Simulation summary

1. Tl2HCl in P4/mmm: DFT-PBEsol calculated direct band gap 1.296 eV
2. FeSi-type RuGe: r²SCAN0 (remark: doubtful) calculated direct band gap 1.470 eV [expt.: band gap 0.15 eV (B20 cubic, ceramic, electrical resistivity)]
3. rhombohedral ordered Mg<sub>0.5</sub>Cd<sub>0.5</sub>O in R3m, rhombohedral: M05-2X calculated direct band gap 5.247 eV
4. tetragonal NaAgMgSiTe<sub>4</sub> in I-4, tetragonal: TASK calculated direct band gap 2.844 eV
5. hexagonal Ba<sub>3</sub>RhC<sub>3</sub>N<sub>3</sub> in P6<sub>3</sub>/m, hexagonal, under 6 GPa: BEEF-vdW calculated direct band gap 1.111 eV
6. Pb3S2Se in Immm: N12-SX calculated direct band gap 1.004 eV
7. MgPbSeTe in Pmm2: HSE06@PBE calculated direct band gap 0.669 eV
8. monoclinic Na<sub>3</sub>LiSr<sub>2</sub>O<sub>4</sub> in Cm, monoclinic, +2% (100) biaxial strain: DFT-HSE06 calculated direct band gap 4.355 eV
9. delafossite LaCuO2 in R-3m: SCAN0 calculated direct band gap 4.861 eV
10. monoclinic C<sub>8</sub>H<sub>8</sub>I<sub>4</sub> in P2<sub>1</sub>/c, monoclinic, +3% strain along [010], no Poisson relaxation: rVV10 calculated direct band gap 2.291 eV
11. monoclinic Ag<sub>2</sub>CdSnSTe<sub>3</sub> in Cm, monoclinic: GW (G₀W₀@r²SCAN) calculated direct band gap 0.506 eV
12. Mg2Hf2GeO8 in C2: DFT-PBEsol calculated direct band gap 3.667 eV
13. rhombohedral ordered CdS<sub>0.2</sub>Se<sub>0.8</sub> in R3m, rhombohedral: PBEsol+D3(BJ) calculated direct band gap 0.551 eV
14. hexagonal LuHI<sub>2</sub> in P6<sub>3</sub>/mmc, hexagonal, under uniaxial strain of -0.8% in the [11-20] direction: HSE06+D3 calculated direct band gap 4.070 eV, strain energy per atom 0.449 meV/atom
15. β-Bi<sub>2</sub>Ti<sub>4</sub>O<sub>11</sub>: DFT-HSE06 calculated direct band gap 4.033 eV
16. LiNbIrAl in F-43m: DFT-HSE06 calculated direct band gap 1.561 eV, reciprocal of the direction-averaged inverse hole effective mass 0.258 mₑ
17. FrLaO2 in P63/mmc, on the lattice of FrYO2: DFT-r2SCAN calculated direct band gap 3.276 eV
18. rhombohedral InGaSSe in R3m, rhombohedral, -3% (0001) biaxial strain: rev-vdW-DF2 calculated direct band gap 0.897 eV
19. rhombohedral Cd<sub>3</sub>Y<sub>2</sub>O<sub>6</sub> in R3m, rhombohedral, lattice fixed to that of Mg<sub>3</sub>Y<sub>2</sub>O<sub>6</sub>: rMS-RPBEl calculated direct band gap 1.059 eV
20. tetragonal ordered SrS<sub>0.5</sub>Se<sub>0.5</sub> in P4/mmm, tetragonal: SCAN0 calculated direct band gap 4.205 eV
21. cubic Na<sub>3</sub>TeF in Pm-3m, cubic, under 4 GPa: HLE16 calculated direct band gap 4.265 eV
22. monoclinic HfZrNiS<sub>4</sub> in Cm, monoclinic, +2% (001) biaxial strain: WC (remark: doubtful: the gap is so narrow that the bands may be crossed or inverted) calculated direct band gap 0.144 eV
23. orthorhombic B<sub>3</sub>NP<sub>2</sub> in Imm2, orthorhombic: PBEsol0 calculated direct band gap 2.643 eV
24. triclinic BeInAlTeSe<sub>3</sub> in P1, triclinic, under 3 GPa: TASK calculated direct band gap 2.502 eV